formula  symmetry  system  method  result  experiment
Ca2PuI6  No. 12  -  r²SCAN+rVV10  average volume per atom 41.0 Å3/atom  -
Zr2CO  No. 51  -  r²SCAN  near-Fermi-level density of states (DOS, window half-width ≈ 0.2 eV) 0.258 states/eV per atom  -
PtO2N2  No. 166  H_i center  HSE  (0/1+) level relative to the valence band maximum 2.15 eV; (0/1+) level's depth below the conduction band minimum 1.20 eV; (1−/0) level relative to the valence band maximum 2.52 eV; (1−/0) level's depth below the conduction band minimum 0.83 eV  -
Fr2TaCl6  Fm-3m  -  r²SCAN+SOC  average volume per atom 32.7 Å3/atom  -
LaMo5  P4/mmm  -  PET-OMat-S (machine-learned potential)  lowest zone-center optical phonon frequency (negative if imaginary) 70.24 cm-1  -
cubic KCl (100)/tetragonal Sr2TiO4 (001) junction  -  -  r²SCAN+rVV10 with HSE06 band edges  valence band lineup (film measured from the substrate) -2.22 eV; conduction band lineup (film measured from the substrate) 0.836 eV  -
C14H16N2O  No. 2  -  r²SCAN+rVV10  minimum hydrogen–nitrogen bond distance d_min 1.03 Å; minimum carbon–hydrogen bond distance d_min 1.08 Å; minimum carbon–oxygen bond distance d_min 1.24 Å; minimum carbon–nitrogen bond distance d_min 1.34 Å; C–C nearest-neighbor distance 1.36 Å  -
AuGeSb2  I-42d  -  r²SCAN+rVV10  CIELAB lightness 70; a* (CIELAB colour) 6; yellowness (b*) -2; chroma in the CIE L*a*b* colour space 6  -
Y2Pt2In  P4/mbm  -  r²SCAN  plasma frequency 4.4 eV; root-mean-square Fermi velocity 0.52 ×10⁶ m/s; density of states at the Fermi level for both spins 0.59 per eV per atom; electron–phonon coupling constant λ 0.56; transport electron-phonon coupling constant 0.57; phonon energy ħω where cumulative λ_tr(ω) reaches λ_tr/2 9.0 meV  -
C10H16BrCuN4S2  No. 15  -  r²SCAN with spin–orbit coupling  VB spin splitting 0.00 meV; spin-splitting parameter α of the valence band 0.00 eV Å; conduction-band spin splitting 0.00 meV; conduction-band spin-splitting coefficient α 0.00 eV Å  -
Hf2ZrSe6  No. 12  freestanding sheet, 2 layers  r²SCAN+D3(BJ)  surface ionization energy 5.90 eV  -
La2MgHfO6  R-3  -  r²SCAN with spin–orbit coupling  r2SCAN gap with SOC 4.84 eV  -
CrMoGe2O4  No. 166  1 + 1 superlattice  r²SCAN  average volume per atom 11.9 Å3/atom  -
GaAl3O6  No. 12  -  G0W0@r²SCAN  calculated fundamental band gap from G₀W₀ 6.96 eV  GaAl3O6 (alloy, R-3c): band gap 7.88 eV (film, XPS energy-loss onset)
RbKCO3  No. 15  -  r²SCAN  linear pressure coefficient of E_g 178 meV/GPa; calculated volumetric deformation potential of the energy gap -5.83 eV; calculated dE_g^dir/d ln V -5.83 eV; bulk modulus 32.7 GPa  -
BaSr2As  No. 160  -  r²SCAN+rVV10  ΔE_f -0.79 eV/atom  -